Computed values

With PET-OMat-S (machine-learned potential), we obtain for Ruddlesden-Popper Sr2MnO4 (uniaxial strain ∥ [110]: +2%) an energy relative to the unstrained cell of 2.742 meV/atom and a uniaxial stress, positive in tension of 3.182 GPa.
Calculations on LiSnP (space group R-3m, no. 166) with rev-vdW-DF2 yield a density of 4.17 g/cm³ and a states at Fermi level of 0.062 per eV per atom.
With DD-RSH-CAM with spin-orbit coupling, we obtain for ordered In0.5Ga0.5N (space group Pna2_1, no. 33) a calculated excess of the least direct gap over the band gap by DD-RSH-CAM of 0.00 eV.
With HSE06, we obtain for PbSO3 (space group R3m) a calculated band gap of 3.52 eV.
Calculations on Ta2Be3C4 (space group P6_3/mmc, no. 194) with r2SCAN yield a density of 8.51 g/cm³, an energy above competing phases of 283 meV/atom, a cohesive energy of 6.59 eV/atom and a states at Fermi level of 0.20 per eV per atom.
With r2SCAN+U, we obtain for CsVTcO5 (space group P21/m) a largest atomic moment of 1.26 μB, a magnetisation of 0.00 T and a lead of parallel spins over the best other order of -334 meV per magnetic atom.
Calculations on Ba2H3Br (space group P-3m1) with r2SCAN yield a volume of 21.9 Å³/atom. Measurements on it find a volume of 21.56 Å³/atom (diffraction).
Calculations on Pt5ZnAs (space group P4/mmm, no. 123) with r2SCAN, for the best-conducting or the mean polarisation yield an energy of the lowest plasmon for the best-conducting or the mean polarisation of 21.39 eV.
With r2SCAN+rVV10, we obtain for Cs2PdCl5 (space group I4/mmm, no. 139) a holes' distance to the next band at their edge of 1.19 eV, an electrons' least distance to the next band, among the states near their edge of 0.16 eV and a holes' least distance to the next band, among the states near their edge of 1.04 eV.
Calculations on GaAl2NSb2 (space group Cm, no. 8) with PBEsol yield a density of states within about 0.2 eV of the Fermi level of 0.127 states/eV per atom, a shear modulus (Hill average) of 35.91 GPa, a Young's modulus (Hill average) of 92.67 GPa, a Poisson's ratio (Hill average) of 0.290, a longitudinal speed of sound in a polycrystal of 4.915 km/s and a transverse speed of sound in a polycrystal of 2.671 km/s.
With r2SCAN, we obtain for VIrBe2 (space group F-43m) a calculated least direct gap of 0.83 eV.
Calculations on NaBi2InO6 (space group R3, no. 146) with r2SCAN yield a volume of 13.8 Å³/atom.
Calculations on boron nitride (space group F-43m, no. 216) with PBE yield a Poisson's ratio (Hill average) of 0.117, a Vickers hardness (empirical estimate) of 57.61 GPa, a longitudinal speed of sound in a polycrystal of 15.94 km/s, a transverse speed of sound in a polycrystal of 10.50 km/s and an elastic Debye temperature of 1888 K. Experimentally, it has a Poisson's ratio of 0.15 (cubic), a Knoop hardness of 47 GPa (cubic, HK0.1 load), a longitudinal speed of sound of 16420 m/s (zincblende, orientational average, from measured elastic moduli), a transverse speed of sound of 10780 m/s, or 10.78 km/s (zincblende, orientational average, from measured elastic moduli) and a Debye temperature of 1730 K (cubic, zinc blende).
Calculations on a sheet of CdCl2 (space group R-3m) (2 layers) with PBE+D3 yield a cleavage energy of 0.19 J/m2.
With r2SCAN, we obtain for B2 ScRu (space group Pm-3m, no. 221) ((001) plane strained biaxially by +1%) (remark: without LO-TO splitting) a highest zone-center phonon frequency of 209 cm-1.
Calculations on Sr2VH2O2 (space group I4/mmm, no. 139) with r2SCAN yield a formation energy of -1.74 eV/atom.
Calculations on SrSnF4 (space group P4/nmm, no. 129) with HSE06 yield a calculated band gap of 4.28 eV.
With HSE06, we obtain for Cu3Ga5As2Se6 (space group P-42m, no. 111) a calculated band gap of 1.15 eV.
With PBE, we obtain for YbHgF4 (space group I4_1/amd, no. 141) a density of 8.15 g/cm³, an energy above competing phases of 103 meV/atom, a cohesive energy of 3.78 eV/atom and a states at Fermi level of 1.18 per eV per atom.
With r2SCAN, we obtain for hexagonal nickel monoantimonide a net magnetic moment of 0.00 μB/atom.
Calculations on 10H-zinc(II) sulfide with r2SCAN+D3(BJ)-ATM yield a volume of 19.4 Å³/atom. In experiments on ZnS (P63mc), the volume is 19.76 Å³/atom (10-layer polytype, diffraction).
Calculations on Ba5Cu42P10 (space group Pmm2, no. 25) with r2SCAN yield a share of sunlight that a flat surface absorbs of 39 %, a plasmonic quality −ε1/ε2 at 800 nm of 0.89, a reflectance at 800 nm of 63 %, a transmittance of daylight through a film 10 nm thick of 42 %, a contrast of the reflectance between polarisations at 800 nm of 16 points and a ratio of the second-greatest to the greatest of the three principal plasma energies of 0.99.
Calculations on CsAgBr3 (space group Cmc2_1, no. 36) with r2SCAN yield a density of 4.80 g/cm³, an energy above competing phases of 17 meV/atom, a cohesive energy of 2.59 eV/atom and a states at Fermi level of 0.10 per eV per atom.
With an optimally tuned hybrid (PBE-based), we obtain for Rb2H(OH) (space group Cm, no. 8) a tuned share of exact exchange at short range of 41.9 % and a spread of the Wannier function that it's tuned on of 2.26 Å².
With r2SCAN+rVV10, we obtain for thallium bismuth diselenide (space group P3m1, no. 156) a density of 8.01 g/cm³, an energy above competing phases of 8 meV/atom and a cohesive energy of 3.07 eV/atom.
Calculations on SrPbTi2O6 (space group Pmm2, no. 25) with WC yield a calculated smallest direct gap of 2.223 eV.
With r2SCAN, we obtain for CuAl2-type iron distannide a density of 8.45 g/cm³, an energy above competing phases of 124 meV/atom, a cohesive energy of 3.60 eV/atom and a states at Fermi level of 0.18 per eV per atom.
With r2SCAN+rVV10, we obtain for KClF (space group I4/mmm, no. 139) a volume of 21.2 Å³/atom.
With r2SCAN, we obtain for CaLa3V4O12 (space group P-42m) a largest atomic moment of 1.27 μB, a magnetisation of 0.00 T, a size of the spin polarisation at Fermi level of 0.0 % and a lead of parallel spins over the best other order of -25 meV per magnetic atom.
With optB88-vdW, we obtain for a sheet of 1T-TaS2 (space group P-3m1) (1 layer) a cleavage energy of 0.54 J/m2.
Calculations on BeZrO2S (space group C222_1, no. 20) with PBE yield a net magnetic moment of 0.00 μB/atom.
Calculations on lithium hexachloroindate (space group P1, no. 1) with r2SCAN+rVV10 yield a volume of 19.8 Å³/atom.